formula & symmetry & system & functional & remark & result & lab value \\
\hline
LaCO3F & P-62m & - & r²SCAN+D4 & - & calculated minimum direct band gap 4.922 eV & - \\
Co3Sc2 & Immm & - & r2SCAN & - & V/N 15.3 Å³ per atom & - \\
BaNiO6Se2 & Pnma & - & r²SCAN+U & - & number of 5p electrons per barium atom in filled states 6.0; occupied Ba 5p band center relative to the valence band maximum -10.82 eV; number of 3d electrons per nickel atom in filled states 8.2; occupied Ni 3d band center relative to the valence band maximum -2.34 eV; number of 4p electrons per selenium atom in filled states 2.2; occupied Se 4p band center relative to the valence band maximum -4.95 eV & - \\
PtScZn & P-62m & - & HSE06 & - & D(E) averaged from about 0.2 eV below to about 0.2 eV above EF 0.588 states/eV per atom & - \\
ScAg2Au & Pmmn & - & r2SCAN & - & mean atoms-in-molecules (AIM) charge on Sc 1.66 e; mean atoms-in-molecules (AIM) charge on Ag -0.32 e; mean atoms-in-molecules (AIM) charge on Au -1.02 e & - \\
AsBi2Mg6N & Fm-3m & - & r2SCAN & - & energy separation between the two highest valence bands 0.00 eV & - \\
C3H4N4O & P2_1/c & - & r²SCAN+rVV10 & - & formation energy relative to the convex hull 134 meV/atom; cohesive energy (E_coh) 4.80 eV per atom; density ρ 1.79 g cm⁻³ & - \\
BaO3Sn & Pm-3m & 12 GPa & PBEsol & - & bulk modulus K 207 GPa & BaO3Sn (cubic perovskite, Pm-3m): bulk modulus 178 GPa (powder, high-pressure x-ray diffraction) \\
O3SnSr & Imma & 10 GPa & r2SCAN & - & calculated band-gap energy 3.16 eV & O3SnSr (Pnma) at ambient pressure: band gap 4.1 eV \\
AuCuGeSe4Zn & I-4 & constrained to the CuAuZnGeS4 lattice & r2SCAN & - & lowest ω_opt(Γ) (< 0 if imaginary) -36.08 cm⁻¹ & - \\
Cd2InNaS4(100) surface & I-42m & t_film = 15.1 Å & LDA & - & surface ionization potential (IP) 5.71 eV & - \\
KSe8Ti4 & R-3m & - & r²SCAN+rVV10 & - & V/N 27.2 Å³ per atom & - \\
Be2CdSSe3Te2Zn3 & P1 & - & PBEsol & - & average electron effective mass 0.14 m0 & - \\
C2H6N4S2 & C2/c & - & r²SCAN+rVV10 shifted to the HSE06 gap & - & long-wavelength refractive index 1.86; high-frequency dielectric constant ε∞ 3.45; RI at 589 nm 1.91; long-wavelength birefringence 0.295; Δn(589 nm) 0.333; νd 24 & - \\
BaCuO6Se2 & Pmn2_1 & - & r²SCAN+U & - & mean atoms-in-molecules (AIM) charge on Ba 1.70 e; mean atoms-in-molecules (AIM) charge on Cu 1.27 e; mean atoms-in-molecules (AIM) charge on Se 2.01 e; mean atoms-in-molecules (AIM) charge on O -1.16 e & - \\
In2Te3 & Imm2 & holes & HSE06+SOC & - & S (900 K, doping 1e+18 cm⁻³) 529 μV/K; S (900 K, doping 1e+19 cm⁻³) 428 μV/K; S (900 K, doping 1e+20 cm⁻³) 236 μV/K; S (900 K, doping 1e+21 cm⁻³) 68 μV/K & - \\
O7P2Y & Pa-3 & - & r2SCAN & - & nearest-neighbour bond length d(P–O) 1.51 Å; nearest-neighbour bond length d(Y–O) 2.23 Å & - \\
C3SiTi4 & Pmm2 & - & PBEsol & without LO-TO splitting & maximum zone-center phonon frequency (no LO-TO splitting) 622 cm⁻¹ & - \\
Cu2RhSc & P4/mmm & - & r2SCAN & - & V/N 13.9 Å³ per atom & - \\
BiNbO4 & I4_1/a & - & r2SCAN & - & highest polar LO phonon frequency 801 cm⁻¹ & - \\
orthorhombic Ca3SiO(100)/monoclinic Y2SiO5(20-1) heterojunction & - & - & r²SCAN+rVV10 with HSE06 band edges & - & valence band offset Ev(Ca3SiO) − Ev(Y2SiO5) 5.90 eV; conduction band offset Ec(Ca3SiO) − Ec(Y2SiO5) -0.10 eV & - \\
LaI2F & P63/mmc & - & r²SCAN+rVV10 & - & V/N 31.1 Å³ per atom & - \\
SnGe6Si & P3m1 & - & AM05 & doubtful: it includes the strain energy of another functional's geometry & heat of formation 0.06 eV per atom & - \\
tetragonal CuGaSe2(110)/tetragonal CuInS2(110) interface & - & - & r²SCAN+rVV10 & - & work of separation (WoS) 1.24 J/m^2; minimum atom–atom distance between film and substrate 2.25 Å; dipole-induced potential shift at the interface 0.00473 eV & - \\